Crystal & Space group & Case & Theory & Remark & Theoretical band gap [eV] & lab value \\
\hline
Ba5Mg4Ga4 & I4/m & - & r2SCAN & - & 0.00 & - \\
AgAu & Pmmn & - & HSE06 & - & 0.00 & - \\
MgInF$_5$ & Immm, #71 & - & HSE06 & - & 6.11 & - \\
Sm$_6$ReO$_{12}$ & P2$_1$/c, #14 & - & HSE06 & 4f levels left out & 2.16 & - \\
La2PdPt3Si4 & P-4m2 & - & r2SCAN & - & 0.00 & - \\
Sc$_6$ReO$_{12}$ & R$\bar{3}$, #148 & - & HSE06 & - & 1.75 & - \\
Ag$_2$NiO$_2$ & C2/m, #12 & - & r2SCAN & - & 0.00 & band gap = 0 eV (a metal, no gap) \\
LaTa$_2$O$_6$ & P4/mmm, #123 & - & r2SCAN & - & 0.00 & - \\
GaAl$_3$N$_2$As$_2$ & Cm, #8 & - & HSE06 & doubtful & 0.31 & - \\
Hf$_3$ZrC$_2$Te$_2$ & P3m1, #156 & - & PBEsol & - & 0.00 & - \\
Ba$_4$Ga$_4$SnSe$_{12}$ & P$\bar{4}$2$_1$c, #114 & - & AM05 & - & 1.41 & band gap = 2.16 eV (tetragonal) \\
NiMnTeO$_6$ & P4$_2$nm, #102 & - & HSE06 & - & 1.65 & - \\
Na4SiGeO6 & Cm & 2 + 2 superlattice & LDA & - & 3.34 & - \\
Ag$_8$Mg$_3$PdGa$_4$F$_{28}$ & P1, #1 & - & r2SCAN & - & 2.16 & - \\
lanthanum dicarbide (LaC$_2$) & I4/mmm, #139 & in the EuC$_2$ lattice & HISS & - & 0.00 & unstrained LaC2 (I4/mmm): band gap = 0 eV (a metal, no gap) \\
Nb$_6$CoRh & Pm$\bar{3}$, #200 & 1:1 superlattice & LDA & - & 0.00 & - \\
ScInGaN$_3$ & P3m1, #156 & +1.5% axial strain in the [0001] direction & HSE06 & - & 2.69 & - \\
Ag$_2$In$_2$GeO$_6$ & C2/m, #12 & - & HSE06 & - & 1.96 & - \\
Sr$_2$Ge$_3$S$_8$ & C2/m, #12 & - & GW (G0W0 from HSE06) & - & 1.98 & - \\
Hf6PdSn2 & P-62m & - & r2SCAN & - & 0.00 & - \\
zinc selenide (ZnSe) & I4/m, #87 & - & HSE06 & - & 2.38 & ZnSe (F-43m): band gap = 2.7 eV (bulk) \\
C$_8$H$_6$BrN$_3$O$_2$ & P$\bar{1}$, #2 & - & r²SCAN0 & - & 4.73 & - \\
Ti2GeO6 & Pnnm & - & HSE06 & - & 3.27 & - \\
Sr4SbAsBr2 & I-4m2 & - & AM05 & - & 1.16 & - \\
RbLiUSe3 & Cmcm & - & HSE06 & - & 2.52 & - \\
Ba$_4$SrAu$_2$S$_7$O & Cm, #8 & +3% biaxial strain parallel to (100) & HSE06 & - & 1.14 & - \\
MnNi2 & C2/m & +2.25% uniaxial strain along [010], other dimensions held & N12 & - & 0.00 & - \\
RhSn$_2$ & Cmce, #64 & -1% axial strain in the [100] direction & OFR2 & - & 0.00 & unstrained RhSn2 (C16, I4/mcm): band gap = 0 eV (a metal, no gap) \\
C$_4$H$_6$CaN$_6$O$_8$P$_2$ & P2$_1$/c, #14 & - & HSE06 & - & 6.59 & - \\
rock-salt europium sulfide & - & - & r²SCAN0 & - & 1.71 & band gap = 1.65 eV (rocksalt, 298 K) \\
InGa2As2Sb & Imm2 & - & HSE03 & - & 0.19 & - \\
Ta3MoN2 & P3m1 & - & HSEsol+SOC & - & 0.00 & - \\